Calculated properties

Lu6Si4O17 [No. 13] / r2SCAN / electron band mass 0.50 mₑ
rock-salt MgO(100) on a tetragonal FeF2(110) substrate / r2SCAN+rVV10 with HSE06 band edges / valence band step from the substrate to the film -2.02 eV / conduction band step from the substrate to the film 0.97 eV
ZnMoO4 [C2/m] / HSE06 / calculated minimum direct band gap 5.03 eV / calculated band gap including spin-orbit coupling 4.92 eV [measured: ZnMoO4 (P2/c): band gap 3.17 eV (powder, diffuse reflectance); ZnMoO4 (wolframite, P2/c): band gap 3.22 eV]
manganese antimonide Mn3Sb [No. 63], double counting: fixed, bands: r2scan, kelvin: 600 / r2SCAN+DMFT at 600 K with no U on the anions and a fixed double counting, paramagnetic, with an assumed rate for phonons / electrical resistivity ρ of the paramagnetic phase at 600 K from DMFT 236 μΩ cm / paramagnetic DMFT Seebeck coefficient at 600 K -6 μV K⁻¹
cerium protactinium sulfide CePaS3 [No. 62] / r2SCAN / net magnetization 0.00 Bohr magnetons per atom
monoclinic ZrO2 [No. 14], Si-on-O substitution (SiO), site 4e at 0.43 0.17 0.66 / r2SCAN with HSE06 band edges (remark: further charges may be stable) / zero-phonon transition energy for hole capture by the q = +2 defect 2.88 eV / Franck–Condon shift for hole capture at charge +2 1.00 eV / average phonon energy for hole capture in charge state +2 61 meV / S (Huang–Rhys, lower bound) for h⁺ capture at q = +2 16.2 / emission maximum assuming radiative hole capture by a center of charge +2 1.89 eV
C12H10Dy2O16 [No. 2] / r2SCAN+rVV10 (remark: 4f levels left out) / E_hull 85 meV per atom / ρ_calc 3.12 g/cm^3
Heusler Ru2TiSn [No. 225], one tin and one titanium atom with their lattice sites swapped, charge: 0 / r2SCAN / energy required to interchange two atoms on nearby lattice sites 1.32 eV
Cs2Mo3O9(TeO3) [P63] / r2SCAN / largest squared electromechanical coupling factor for thickness-shear vibration 14.6 % / highest transverse thin-film piezoelectric coefficient e_31,f 0.57 C/m2 / maximum energy harvesting figure of merit 3.3 GPa
copper titanium telluride CuTi2Te4 [No. 227] / r2SCAN+rVV10 / shear modulus 24.8 GPa / elastic modulus (E) 66.0 GPa / Poisson's ratio ν 0.33 / ρ_calc 6.16 g/cm^3 / bulk modulus (K) 65.6 GPa / universal elastic anisotropy index 0.02
intermetallic TaW2 [No. 63] / r2SCAN / DOS at E_F with SOC 0.40 per eV per atom / SOC-corrected cohesive energy 7.68 eV/atom
K3BrI2 [No. 44] / r2SCAN (remark: without LO-TO splitting) / ω_max(Γ) 123 cm^-1
intermetallic ScMgIn2 [No. 123] / r2SCAN / enthalpy of formation -0.44 eV/atom
copper manganese chromium sulfide Cu2MnCr3S8 [No. 53] / r2SCAN / average QTAIM charge of Cu 0.64 e / average QTAIM charge of Mn 1.34 e / average QTAIM charge of Cr 1.40 e / average QTAIM charge of S -0.85 e
chromium ruthenium fluoride CrRuF6 [No. 148] / r2SCAN+U / V/N 11.9 A^3/atom
Mo2GeB2 [P4/mbm], (211) surface / r2SCAN / surface energy σ 1.42 J/m^2
BaPtTeO6(0001) [No. 149], half a plane of Ba termination above 3 O, from the bulk band edges / r2SCAN / surface electron affinity χ 0.69 eV
Na2Zn(OH)4 [P21/c] / r2SCAN / √⟨u_a²⟩ of Na at 298 K 0.127 Å / RMS atomic displacement (Na, b axis, 298 K) 0.129 Å / rms vibrational amplitude of sodium in the c direction at 298 K 0.133 Å / √⟨u_a²⟩ of Zn at 298 K 0.110 Å / RMS atomic displacement (Zn, b axis, 298 K) 0.119 Å / rms vibrational amplitude of zinc in the c direction at 298 K 0.107 Å
Ag2O3 [Fdd2], +1.5% uniaxial strain along [001] / r2SCAN / strain energy per atom 0.329 meV per atom / uniaxial stress (tension positive) 0.557 GPa
CaLaRh4In2 [P-6m2] / PET-OMAD-S (machine-learned potential) / incompressibility 79 GPa
intermetallic La8Co2Ru [No. 12] / r2SCAN / CIELAB lightness 81 / CIELAB red-green coordinate a* 0.00 / colour coordinate b* 2 / CIELAB chroma 2
cubic spinel MgV2O4 / r2SCAN / ρ_calc 4.27 g/cm^3 / decomposition energy (negative if stable) -20 meV per atom / cohesive energy (E_coh) 5.97 eV/atom [measured: density 4.31 g/cm³ (magnesiocoulsonite, spinel, natural mineral)]
zirconium tantalum sulfide Zr3TaS8 [No. 166] / r2SCAN+rVV10 / ε_2^inter(3 eV) 6.8 / ε_2^inter(5 eV) 5.7
Sn2Si5Ge7 [No. 1], neutral vacant Ge site (VGe) (site 7 of 7), 28-atom cell, from the pure elements / r2SCAN+rVV10 / defect formation energy 2.31 eV
LaYO3 [P21/m] / r2SCAN / static dielectric constant 12.4 [measured: LaYO3 (Pnma): static permittivity 29 (film, La2O3 and Y2O3 combined 1:1)]
C18H30Ni2O24Zn [No. 5] / r2SCAN+U+rVV10 / occupation n_2p per C atom 2.5 / centroid of the occupied C 2p PDOS (E_VBM = 0) -4.93 eV / occupation n_2p per O atom 4.9 / centroid of the occupied O 2p PDOS (E_VBM = 0) -3.93 eV
strontium zinc phosphide Sr2ZnP2 [No. 72] / r2SCAN+rVV10 / incompressibility 56 GPa
rhodium beryllium arsenide Rh6Be5As [No. 65] / r2SCAN / ω_p 6.34 eV / root-mean-square Fermi velocity 8.87 ×10⁵ m/s / figure of merit ρ_0λ 11.2 ×10⁻¹⁶ Ω m² / min. plasma freq. 6.05 eV / largest principal value of ω_p 6.52 eV / best-axis ρλ 10.4 ×10⁻¹⁶ Ω m²
AuAgSi4P4 [P2/c] / PET-OMat-S (machine-learned potential) / lowest ω_opt(Γ) (< 0 if imaginary) 22.00 cm^-1
trigonal SiTe2(10-10)/zinc-blende ZnTe(110) / r2SCAN+rVV10 / minimum interfacial distance 2.66 Å / interface dipole Δ -0.18 eV
niobium tungsten selenide Nb4WSe10 [No. 160] / r2SCAN+rVV10 / W–Se nearest-neighbor distance 2.56 Å / Nb–Se nearest-neighbor distance 2.60 Å
C15 ZrFe2 / r2SCAN / 4d-projected local density of states at the Fermi level per eV per zirconium atom 0.57 / 3d-projected local density of states at the Fermi level per eV per iron atom 0.42